| compound | space group | case | method | remark | result | expt. |
|---|---|---|---|---|---|---|
| Ta5Ag(010) | Cmmm | - | r2SCAN meta-GGA | - | surface energy γ 2.37 J m-2 | - |
| KFeO2 | I-42d | Ag substitutional on K, on 1 of 8 sublattice sites | optB86b-vdW | - | theoretical widest gap in the density of states around E_F 1.175 eV; theoretical energy gap between occupied and unoccupied states 1.175 eV | - |
| CaFeO2Cl(100) | C2/m | d_slab = 14.1 Å | SevenNet-0 (machine-learned potential) | not the ground state | surface energy γ 0.70 J m-2 | - |
| SrHgCd | P-6m2 | - | r2SCAN meta-GGA | - | wavelength at the reflectance minimum 410 nm; R at the reflectance dip 23 % | - |
| LaGaTe2 | P21/m | - | r2SCAN+rVV10 | - | energy above the ground-state hull 23 meV/atom; cohesion energy 4.33 eV atom⁻¹; density 6.56 g/cc; ΔE_f with SOC -1.252 eV atom⁻¹ | - |
| BaCu2O2 | I4_1/amd | - | rigid-ion Morse (force field) | doubtful: it relaxed to a cell whose proportions differ from the given one's by over 8% | V/N 16.0 Å³/atom | volume = 16.48 Å³/atom (diffraction) |
| Ge3Te4 | C2/m | - | HSE06 hybrid DFT | - | theoretical E_gap with SO coupling 0.00 eV | - |
| Sr3Pd4Zn2 | C2/m | - | r2SCAN meta-GGA | - | stiffness matrix element C46 7.4 GPa | - |
| TaW3Ni2 | Fmm2 | - | HISS | - | min. optical phonon freq. at Γ (imag. as negative) 45.30 1/cm | - |
| InVO2 | C2/m | - | r2SCAN+U | - | V/N 13.0 Å³/atom | - |
| Ba(PF6)F | P-1 | Ba self-interstitial | HSE06 hybrid DFT | further charges may be stable | E(2+/0) - E_VBM 4.47 eV; E_CBM - E(2+/0) 4.22 eV | - |
| SmRu2CP | Cmcm | - | r2SCAN meta-GGA | - | Sm 5d PDOS at E_F (states/eV/Sm atom) 0.25; Ru 4d PDOS at E_F (states/eV/Ru atom) 0.48; C 2p PDOS at E_F (states/eV/C atom) 0.11; P 3p PDOS at E_F (states/eV/P atom) 0.090 | - |
| Ni3GeTe2 | P6_3/mmc | - | PBEsol+DMFT | - | long-time d-shell moment in the paramagnet (maximum over sites) 0.074 μ_B; maximum equal-time d-shell moment 0.991 μ_B; quasi-particle mass in units of the bare band mass 1.255 | - |
| HfTi3CrC5 | R3m | neutral Hf-on-Cr antisite defect, supercell size: 40 atoms | DFT (PBEsol) | - | D(E) averaged from about 0.4 eV below to about 0.4 eV above E_F 0.284 states/eV per atom | - |
| Hg2STe | I-42d | - | r2SCAN meta-GGA | - | V/N 30.4 Å³/atom | - |
| CoSb2-type IrN2 | - | - | DFT (PBEsol) | - | electron band mass 1.40 m0 | - |
| Ce2NiO2Se2 | P-4m2 | - | r2SCAN meta-GGA | - | magnetisation μ_0M 0.008 T; spin polarization P at the Fermi energy 81 % | - |
| Y2AuSi2 | C2/m | - | r2SCAN meta-GGA | - | stiffness matrix element C44 67.1 GPa; stiffness matrix element C55 49.5 GPa; stiffness matrix element C66 67.1 GPa; stiffness matrix element C15 -0.4 GPa; stiffness matrix element C25 12.5 GPa; stiffness matrix element C35 19.5 GPa | - |
| CuGa2AsS2 | I-4m2 | at a temperature of 600 K | r2SCAN meta-GGA | - | phonon frequency at 50% of cumulative κ_lat (grain size 100 nm) 56 1/cm; phonon frequency at 90% of cumulative κ_lat (grain size 100 nm) 123 1/cm | - |
| Cd2ZnS3 | Imm2 | - | r2SCAN meta-GGA | - | r2SCAN high-frequency relative permittivity 5.51 | - |
| Ba3As2P | P-62m | - | SCAN | - | theoretical E_g (direct) 0.737 eV | - |
| Ca3Pd2Sb3 | Cmcm | - | r2SCAN meta-GGA | - | avg. Im ε_inter for λ from 800 to 2500 nm 11 | - |
| UFe4P12 | Im-3 | - | r2SCAN meta-GGA | - | K_0 171 GPa | - |
| ZnSiSb2 | I-42d | Fe substitutional on Zn, in the growth limit that most favours this defect | r2SCAN+rVV10 with HSE06 band edges | - | defect formation energy with E_F halfway between the VBM and CBM 1.96 eV | - |
| CaCu2Ga3 | P6/mmm | - | r2SCAN meta-GGA | - | V/N 16.5 Å³/atom | - |
| La2Y4Sb3N2 | I4/mmm | - | r2SCAN+rVV10 | - | number of electrons in occupied 5s states per Sb atom 1.5; mean energy of the filled antimony 5s states measured from the Fermi level -9.79 eV; number of electrons in occupied 5p states per Sb atom 3.8; mean energy of the filled antimony 5p states measured from the Fermi level -2.98 eV; number of electrons in occupied 2p states per N atom 4.1; mean energy of the filled nitrogen 2p states measured from the Fermi level -3.48 eV | - |
| TiNi2Cu | Pmmn | - | r2SCAN meta-GGA | - | avg. Im ε_inter for λ from 800 to 2500 nm 34 | - |
| Ni2Al2GeSi | Pnma | compare: mixture | DFT-LDA | - | V_0 (LDA) 13.73 Å³/atom; formation energy in the local density approximation -0.528 eV atom⁻¹ | - |
| ordered In0.5Al0.5O | R-3m | elements: metals | r2SCAN meta-GGA | - | minimum site-exchange energy of two unlike atoms 3.52 eV | - |
| B2 ScRh(111) | Pm-3m | half a layer of Rh termination above Sc | r2SCAN meta-GGA | - | change in distance of the outermost Rh atoms from the slab midplane on relaxation -0.42 Å | - |
| Ca2HfSnO6 | P2_1/c | - | r2SCAN + SOC | - | electronic band gap at the r2SCAN+SOC level 5.08 eV | - |
| CuBOSe | Cc | pressure: 3 GPa | HSE06 hybrid DFT | - | theoretical band gap 2.42 eV | - |